{"formula": "Co2P2O7 (P21/c, Z = 2, diffraction)", "source": "measured", "unit cell volume": "240.8 Å³, or 10.95 Å³ per atom"}
{"formula": "Cs3BiP4PbO14 (P212121, Z = 4, 293 K, diffraction)", "source": "measured", "unit cell volume": "1607 Å³, or 17.46 Å³ per atom"}
{"formula": "Sr3LiBe3B3O9F4 (R3m, hexagonal axes, 69 atoms per cell, 153 K, diffraction)", "source": "measured", "unit cell volume": "767.7 Å³, or 11.13 Å³ per atom"}
{"formula": "SiO2 (low quartz, P3121, 9 atoms per cell, 298 K, synthetic, containing Li and Al in solid solution)", "source": "measured", "unit cell volume": "113 Å³, or 12.56 Å³ per atom"}
{"formula": "C8H2O8Os3S2 (C2/c, 92 atoms per cell, diffraction)", "source": "measured", "unit cell volume": "1501 Å³, or 16.31 Å³ per atom"}
{"formula": "Cu3SbSe4 (I-42m, 16 atoms per cell, diffraction)", "source": "measured", "unit cell volume": "361.5 Å³, or 22.59 Å³ per atom"}
{"formula": "Ta6Co16Ge7 (Mg6Cu16Si7 type, Fm-3m, 116 atoms per cell)", "source": "measured", "unit cell volume": "1489 Å³, or 12.84 Å³ per atom"}
{"formula": "YbSnPd2 (Fm-3m, 16 atoms per cell, diffraction)", "source": "measured", "unit cell volume": "281.7 Å³, or 17.60 Å³ per atom"}
{"formula": "ThAs (NaCl type, Fm-3m, 8 atoms per cell)", "source": "measured", "unit cell volume": "213.6 Å³, or 26.70 Å³ per atom"}
{"formula": "Lu3(SiNi3)2 (Im-3m, 44 atoms per cell)", "source": "measured", "unit cell volume": "649.2 Å³, or 14.76 Å³ per atom"}
{"formula": "Gd3Ru2Ge3 (Cmcm, Z = 4, single crystal, single-crystal X-ray diffraction)", "source": "measured", "unit cell volume": "652.1 Å³, or 20.38 Å³ per atom"}
{"formula": "LaSi2 (α-ThSi2 type, I41/amd, Z = 4)", "source": "measured", "unit cell volume": "258.9 Å³, or 21.58 Å³ per atom"}
{"formula": "GaNb4Se8 (lacunar spinel, high-temperature cubic, F-43m, Z = 4, single crystal, 70 K, single-crystal synchrotron XRD)", "source": "measured", "unit cell volume": "1130 Å³, or 21.72 Å³ per atom"}
{"formula": "Cu3SbS4 (I-42m, 16 atoms per cell, diffraction)", "source": "measured", "unit cell volume": "311.8 Å³, or 19.49 Å³ per atom"}
{"formula": "Cs3Sc2Cl9 (R-3c, hexagonal axes, 84 atoms per cell, diffraction)", "source": "measured", "unit cell volume": "2531 Å³, or 30.13 Å³ per atom"}
{"formula": "CuBe2 (cubic, Fd-3m, 24 atoms per cell)", "source": "measured", "unit cell volume": "210.9 Å³, or 8.79 Å³ per atom"}